Simulation summary

Task: estimate the DFT-r2SCAN result for Cs2Pb2Te3 [#155].
Answer: volume 57 Å³/atom

Q: What does DFT-r2SCAN give for MgTiCo4B4 [P4/mmm]?
A: The volume is 10 Å³/atom.

Experiment gives LaTe (Fm-3m) a volume of 33.22 Å³/atom (diffraction).
Task: estimate the DFT (LDA) result for rock-salt LaTe [#225].
Answer: volume 32 Å³/atom

In the lab, PdZn (P4/mmm) shows a volume of 14.06 Å³/atom (diffraction).
Q: What does DFT-r2SCAN give for β1-PdZn?
A: The volume is 14 Å³/atom.

When Li8PbO6 (R-3) is measured, the volume is 9.24 Å³/atom (diffraction).
Task: estimate the DFT-PBEsol result for Li8PbO6 [#148].
Answer: volume 9 Å³/atom

In the lab, Be2C (Fm-3m) shows a volume of 6.77 Å³/atom (diffraction).
Task: estimate the DFT-r2SCAN result for antifluorite Be2C.
Answer: volume 7 Å³/atom

Task: estimate the r2SCAN+rVV10 result for HfF [#166].
Answer: volume 16 Å³/atom

Task: estimate the DFT-PBE result for HfSiC2 [#156] (uniaxial strain ε = +3% along [1-100]).
Answer: volume 13 Å³/atom

Q: What does DFT-PBEsol give for RuOsAl2 [Fm-3m]?
A: The volume is 13 Å³/atom.

Task: estimate the DFT-PBE result for AuPd3Sn4 [#12].
Answer: volume 22 Å³/atom

Q: What does GFN1-xTB (tight binding) give for Pb3CdTe2Se2 [P21/m] (2 + 2 superlattice)?
A: The volume is 28 Å³/atom.

Q: What does r2SCAN+rVV10 give for K3Au4Te8 [P4/m]?
A: The volume is 33 Å³/atom.

As measured, BaAg2Hg2O4 (P4/nbm) has a volume of 18.11 Å³/atom (diffraction).
Task: estimate the r2SCAN+rVV10 result for BaAg2Hg2O4 [P4/nbm].
Answer: volume 18 Å³/atom

Task: estimate the r2SCAN+rVV10 result for Na4H2Cl [R-3m].
Answer: volume 20 Å³/atom

In experiments on ScCuO2 (R-3m), the volume is 12.75 Å³/atom (diffraction).
Q: What does DFT-PBE give for delafossite ScCuO2 [#166]?
A: The volume is 13 Å³/atom.

Q: What does DFT-r2SCAN give for RbCr2PS [I4mm]?
A: The volume is 22 Å³/atom.